Computed values

[r2SCAN+rVV10] Cs₂Mg(SCN)₄·2H₂O [C2/c, #15]: C_V,m at 50 K = 124 J/(mol K), C_V,m at 100 K = 212 J/(mol K), C_V,m at 200 K = 309 J/(mol K), C_V,m at 298 K = 359 J/(mol K), C_V,m at 600 K = 426 J/(mol K), C_V,m at 1000 K = 462 J/(mol K)
[r2SCAN] Ba2 O6 Te1 Ti1 [R3, #146]: C_V,m at 50 K = 59 J/(mol K), C_V,m at 100 K = 118 J/(mol K), C_V,m at 200 K = 180 J/(mol K), C_V,m at 298 K = 209 J/(mol K), C_V,m at 600 K = 237 J/(mol K), C_V,m at 1000 K = 245 J/(mol K)
[r2SCAN] C6 Mn23 [Fm-3m, #225]: C_V,m at 50 K = 72 J/(mol K), C_V,m at 100 K = 281 J/(mol K), C_V,m at 200 K = 525 J/(mol K), C_V,m at 298 K = 618 J/(mol K), C_V,m at 600 K = 693 J/(mol K), C_V,m at 1000 K = 713 J/(mol K)
[r2SCAN] V₂GeC MAX phase: C_V,m at 50 K = 9.2 J/(mol K), C_V,m at 100 K = 34.0 J/(mol K), C_V,m at 200 K = 64.8 J/(mol K), C_V,m at 298 K = 79.2 J/(mol K), C_V,m at 600 K = 93.6 J/(mol K), C_V,m at 1000 K = 97.2 J/(mol K)
[r2SCAN] weberite-type Dy₃TaO₇ [C222₁, #20]: C_V,m at 50 K = 44 J/(mol K), C_V,m at 100 K = 101 J/(mol K), C_V,m at 200 K = 178 J/(mol K), C_V,m at 298 K = 217 J/(mol K), C_V,m at 600 K = 256 J/(mol K), C_V,m at 1000 K = 267 J/(mol K)
[r2SCAN+rVV10] thallic iodate (Tl(IO3)3) [R-3, #148]: C_V,m at 50 K = 70 J/(mol K), C_V,m at 100 K = 135 J/(mol K), C_V,m at 200 K = 211 J/(mol K), C_V,m at 298 K = 252 J/(mol K), C_V,m at 600 K = 300 J/(mol K), C_V,m at 1000 K = 315 J/(mol K)
[r2SCAN+rVV10] Ag1 In3 P2 Se2 [P-4m2, #115]: C_V,m at 50 K = 75.2 J/(mol K), C_V,m at 100 K = 128.0 J/(mol K), C_V,m at 200 K = 172.0 J/(mol K), C_V,m at 298 K = 186.4 J/(mol K), C_V,m at 600 K = 196.0 J/(mol K), C_V,m at 1000 K = 198.4 J/(mol K)
[r2SCAN] ordered Ga₀.₂₅Al₀.₇₅As [P-43m, #215]: C_V,m at 50 K = 10.6 J/(mol K), C_V,m at 100 K = 24.4 J/(mol K), C_V,m at 200 K = 39.2 J/(mol K), C_V,m at 298 K = 44.4 J/(mol K), C_V,m at 600 K = 48.4 J/(mol K), C_V,m at 1000 K = 49.4 J/(mol K)
[r2SCAN+U] hollandite-type manganese(IV) oxide (MnO2): C_V,m at 50 K = 2.7 J/(mol K), C_V,m at 100 K = 12.3 J/(mol K), C_V,m at 200 K = 35.4 J/(mol K), C_V,m at 298 K = 50.7 J/(mol K), C_V,m at 600 K = 67.2 J/(mol K), C_V,m at 1000 K = 72.0 J/(mol K) [lab value: MnO2 (β, P42/mnm): heat capacity = 54 J/(mol K) (298 K)]
[r2SCAN] rock-salt TaC [Fm-3m]: C_V,m at 50 K = 8.8 J/(mol K), C_V,m at 100 K = 18.8 J/(mol K), C_V,m at 200 K = 29.2 J/(mol K), C_V,m at 298 K = 36.8 J/(mol K), C_V,m at 600 K = 45.6 J/(mol K), C_V,m at 1000 K = 48.2 J/(mol K) [lab value: heat capacity = 8.76 cal/(mol K) (298.15 K, low-temperature calorimetry)]
[r2SCAN] Ge1 S2 Sr1 [Pmc2₁, #26]: C_V,m at 50 K = 30.4 J/(mol K), C_V,m at 100 K = 62.8 J/(mol K), C_V,m at 200 K = 86.8 J/(mol K), C_V,m at 298 K = 93.6 J/(mol K), C_V,m at 600 K = 98.0 J/(mol K), C_V,m at 1000 K = 99.2 J/(mol K)
[r2SCAN+rVV10] As1 Rb3 Se4 [Pnma, #62]: C_V,m at 50 K = 109.6 J/(mol K), C_V,m at 100 K = 157.6 J/(mol K), C_V,m at 200 K = 185.6 J/(mol K), C_V,m at 298 K = 192.8 J/(mol K), C_V,m at 600 K = 197.6 J/(mol K), C_V,m at 1000 K = 199.2 J/(mol K)
[r2SCAN] Mg1 O6 Pt1 Te1 [P4₂nm, #102]: C_V,m at 50 K = 15.3 J/(mol K), C_V,m at 100 K = 54.0 J/(mol K), C_V,m at 200 K = 118.8 J/(mol K), C_V,m at 298 K = 158.4 J/(mol K), C_V,m at 600 K = 203.4 J/(mol K), C_V,m at 1000 K = 216.0 J/(mol K)
[r2SCAN] Ca1 Ga2 Pt1 [Cmcm, #63]: C_V,m at 50 K = 36.4 J/(mol K), C_V,m at 100 K = 71.6 J/(mol K), C_V,m at 200 K = 91.2 J/(mol K), C_V,m at 298 K = 95.6 J/(mol K), C_V,m at 600 K = 98.8 J/(mol K), C_V,m at 1000 K = 99.2 J/(mol K)
[r2SCAN] GdCoSi [P4/nmm]: C_V,m at 50 K = 17.1 J/(mol K), C_V,m at 100 K = 39.0 J/(mol K), C_V,m at 200 K = 60.0 J/(mol K), C_V,m at 298 K = 67.2 J/(mol K), C_V,m at 600 K = 72.9 J/(mol K), C_V,m at 1000 K = 74.1 J/(mol K)
[r2SCAN] gallium orthotantalate (GaTaO4) [C2/m, #12]: C_V,m at 50 K = 16.2 J/(mol K), C_V,m at 100 K = 46.2 J/(mol K), C_V,m at 200 K = 88.8 J/(mol K), C_V,m at 298 K = 111.0 J/(mol K), C_V,m at 600 K = 136.8 J/(mol K), C_V,m at 1000 K = 144.6 J/(mol K)
[r2SCAN] C40 chromium disilicide (CrSi2): C_V,m at 50 K = 2.4 J/(mol K), C_V,m at 100 K = 17.7 J/(mol K), C_V,m at 200 K = 47.1 J/(mol K), C_V,m at 298 K = 60.0 J/(mol K), C_V,m at 600 K = 70.8 J/(mol K), C_V,m at 1000 K = 73.2 J/(mol K) [lab value: heat capacity = 63.75 J/(mol K) (300 K)]
[r2SCAN] Ca4RhO6 [R-3c]: C_V,m at 50 K = 25 J/(mol K), C_V,m at 100 K = 91 J/(mol K), C_V,m at 200 K = 184 J/(mol K), C_V,m at 298 K = 224 J/(mol K), C_V,m at 600 K = 260 J/(mol K), C_V,m at 1000 K = 270 J/(mol K)
[r2SCAN] magnesium monosulfide (MgS) [R3m, #160]: C_V,m at 50 K = 8.0 J/(mol K), C_V,m at 100 K = 21.2 J/(mol K), C_V,m at 200 K = 37.6 J/(mol K), C_V,m at 298 K = 43.6 J/(mol K), C_V,m at 600 K = 48.2 J/(mol K), C_V,m at 1000 K = 49.2 J/(mol K) [lab value: MgS (Fm-3m): heat capacity = 45.6 J/(mol K) (298.15 K, evaluated compilation)]
[r2SCAN+rVV10] B2 Ba1 Se4 [Cc, #9]: C_V,m at 50 K = 57.4 J/(mol K), C_V,m at 100 K = 95.2 J/(mol K), C_V,m at 200 K = 128.1 J/(mol K), C_V,m at 298 K = 145.6 J/(mol K), C_V,m at 600 K = 165.2 J/(mol K), C_V,m at 1000 K = 170.8 J/(mol K)
[r2SCAN] silver indium disulfide (AgInS2) [R-3m, #166]: C_V,m at 50 K = 35.2 J/(mol K), C_V,m at 100 K = 60.4 J/(mol K), C_V,m at 200 K = 84.4 J/(mol K), C_V,m at 298 K = 92.0 J/(mol K), C_V,m at 600 K = 97.6 J/(mol K), C_V,m at 1000 K = 99.2 J/(mol K)
[r2SCAN] gallium orthovanadate (GaVO4) [Cmcm, #63]: C_V,m at 50 K = 10.8 J/(mol K), C_V,m at 100 K = 39.0 J/(mol K), C_V,m at 200 K = 83.4 J/(mol K), C_V,m at 298 K = 106.8 J/(mol K), C_V,m at 600 K = 135.0 J/(mol K), C_V,m at 1000 K = 144.0 J/(mol K)
[r2SCAN+U] quadruple perovskite TbCu₃Fe₄O₁₂: C_V,m at 50 K = 44 J/(mol K), C_V,m at 100 K = 140 J/(mol K), C_V,m at 200 K = 296 J/(mol K), C_V,m at 298 K = 380 J/(mol K), C_V,m at 600 K = 464 J/(mol K), C_V,m at 1000 K = 486 J/(mol K)
[r2SCAN+rVV10] Zn(NO3)2·2H2O [P21/c]: C_V,m at 50 K = 44 J/(mol K), C_V,m at 100 K = 104 J/(mol K), C_V,m at 200 K = 166 J/(mol K), C_V,m at 298 K = 207 J/(mol K), C_V,m at 600 K = 279 J/(mol K), C_V,m at 1000 K = 318 J/(mol K)